- Zr3La4O12 (space group P1): DFT-r2SCAN spontaneous polarisation 39.2 μC/cm², switching barrier upper bound 53.3 meV/atom, polar well depth upper bound 53.3 meV/atom, ideal switching field upper bound 22.9 MV/cm, non-polar reference's energy above the crystal 53.3 meV/atom
- diamond (carbon), Be–C defect pair (Be_{C}–C_{i}): DFT-HSE06 (remark: Be_C–C_i(0) has rearranged away from the named sites) binding energy (positive if they attract) (between neutral defects) 6.25 eV
- Na2CaNpO4 (space group P2/m): r2SCAN shifted to the HSE06 gap refractive index at 589 nm (at 37° from a) 1.77, refractive index at 589 nm (at 17° from c) 1.89, refractive index at 589 nm (along b) 1.93
- CuAgY2 (space group P4/mmm): PET-MAD-S 1.6 (machine-learned potential) bulk modulus 69 GPa
- SrMgRh (space group P4/nmm): DFT-r2SCAN mean Bader basin volume (Sr) 21.8 Å³, mean Bader basin volume (Mg) 7.1 Å³, mean Bader basin volume (Rh) 42.9 Å³
- VAcCeN4 (space group Cmcm): DFT-r2SCAN states at the Fermi level per eV per atom of its element (Ce 5d) 0.010, states at the Fermi level per eV per atom of its element (Ce 4f) 0.080, states at the Fermi level per eV per atom of its element (Ac 6d) 0.010, states at the Fermi level per eV per atom of its element (Ac 5f) 0.008, states at the Fermi level per eV per atom of its element (V 3d) 0.049, states at the Fermi level per eV per atom of its element (N 2p) 0.074
- B4CO4 (space group I-4), (110)-oriented surface, slab thickness = 4.0 Å: DFT-r2SCAN surface ionization energy 7.8 eV
- orthorhombic zirconium monosilicide (001) on top of cubic gallium nitride (110): r2SCAN+rVV10 shortest distance across 1.88 Å, interface dipole -0.98 eV
- Au5MnMg4 (space group P4/mmm): r2SCAN + SOC orbital moments (spins along a, Mn) -0.022 μB
- ScV0.75P0.25O4 (space group I41/amd), random alloy: DFT-HSE06 theoretical band gap with spin-orbit coupling 4.35 eV, theoretical gap bowing 2.79 eV
- VMg2SbO6 (space group R3), T = 300 K: DFT-r2SCAN lattice thermal conductivity (a) 12 W/(m K), lattice thermal conductivity (b) 12 W/(m K), lattice thermal conductivity (c) 13 W/(m K)
- RhCaGe3 (space group I4mm): DFT-r2SCAN bulk modulus 93 GPa
- BiAgP2S6 (space group P-1), CB electrons: r2SCAN + SOC (remark: The undoped crystal's own electrons and holes change the coefficient by 10 μV/K or more up to 10¹⁸ per cm³ at 900 K, and the second set's often at heavier doping and lower temperature too. Those values hang on the gap, and on giving electrons and holes the same relaxation time. r2SCAN usually makes a gap too narrow. HSE06 gives these bands a gap of 1.56 eV) Seebeck coefficient at 300 K (doping 1e+18 per cm³) -430 μV/K, Seebeck coefficient at 300 K (doping 1e+19 per cm³) -238 μV/K, Seebeck coefficient at 300 K (doping 1e+20 per cm³) -86 μV/K, Seebeck coefficient at 300 K (doping 1e+21 per cm³) -21 μV/K
- Ni3TaSi2 (space group C2/m): HISS theoretical band gap 0.0 eV
- V6MoW3 (space group Amm2): DFT-r2SCAN (remark: without LO-TO splitting) top optical phonon 301 cm-1
- Na2AsH (space group I4mm): DFT-r2SCAN electron mass (in the ab plane) 0.18 m_e, electron mass (along c) 0.37 m_e
- In3La (space group Pm-3m): DFT-r2SCAN electron phonon coupling lambda 0.58, three lowest branches share of lambda 34 %, superconducting temperature 1.4 K, superconducting temperature anisotropic 1.5 K, superconducting temperature by McMillan's formula 1.5 K, superconducting temperature by Allen and Dynes formula 1.6 K; vs experiment: electron–phonon coupling constant = 0.44 (by McMillan's formula, from Tc and heat capacity), superconducting temperature = 0.71 K
- Sr2Cu4Al5 (space group Fmmm): DFT-r2SCAN field gradient Vzz (Sr) 4.25 ×10²¹ V/m², field gradient's asymmetry (Sr) 0.02, quadrupole coupling size (Sr) 31.4 MHz, highest NQR line (Sr) 5.23 MHz, field gradient Vzz (Cu) -1.92 ×10²¹ V/m², field gradient's asymmetry (Cu) 0.63
- magnesium selenite (space group Pnma): DFT-r2SCAN nearest neighbours (Se–O) 1.72 Å, nearest neighbours (Mg–O) 2.09 Å
- SnMgTb (space group I4/mmm): DFT-r2SCAN bulk modulus 62 GPa
- tetragonal tin (100) on top of tetragonal magnesium fluoride (110): r2SCAN+rVV10 (remark: this method failed a lab check: work of separation) work of separation 0.351 J/m²
- W3ZnK4O12 (space group P212121): DFT-HSE06 net moment 0.0 μB/atom
- Cu3Ta3N (space group Fd-3m): DFT-r2SCAN states at the Fermi level per eV per atom of its element (Ta 5d) 0.78, states at the Fermi level per eV per atom of its element (Cu 3d) 0.17, states at the Fermi level per eV per atom of its element (N 2p) 0.083
- BeMgSi2AsP3 (space group P1): PET-OMAD-S (machine-learned potential) bulk modulus 80 GPa